Computed values

With r²SCAN+D3, we obtain for bismuth selenoiodide (BiSeI) [Pnma] a cell volume per atom of 33.2 Å3/atom. In experiments on BiSeI (Pnma), the volume is 32.34 Å³/atom (293 K, diffraction).
Calculations on hafnium disulphide (HfS2) [Pca2_1] with HSE06 hybrid DFT yield a cell volume per atom of 19.7 Å3/atom.
With DFT-LDA, we obtain for Sc2TiB6 [P6/mmm] a cell volume per atom of 9.1 Å3/atom.
Calculations on a random substitutional alloy of LaV0.875Y0.125O3 [P2_1/c] with r²SCAN+U yield a cell volume per atom of 12.6 Å3/atom.
Calculations on Sr2Al6O11 [Pnnm] with r2SCAN meta-GGA yield a cell volume per atom of 11.8 Å3/atom. Experimentally, it has a volume of 11.84 Å³/atom (diffraction).
Calculations on BaAlBr6 [Fm-3m] (under 3 GPa pressure) with DFT (PBEsol) yield a cell volume per atom of 39.5 Å3/atom.
With r2SCAN meta-GGA, we obtain for NiAs-type magnesium sulphide [P6_3/mmc] a cell volume per atom of 17.7 Å3/atom. Measurements on MgS (Fm-3m) find a volume of 17.61 Å³/atom (diffraction).
With HSE06 hybrid DFT, we obtain for plutonium (Pu) [Fddd] (+3.6% (010) biaxial strain) a cell volume per atom of 17.7 Å3/atom. In the lab, unstrained Pu (P21/m) shows a volume of 20.04 Å³/atom (diffraction).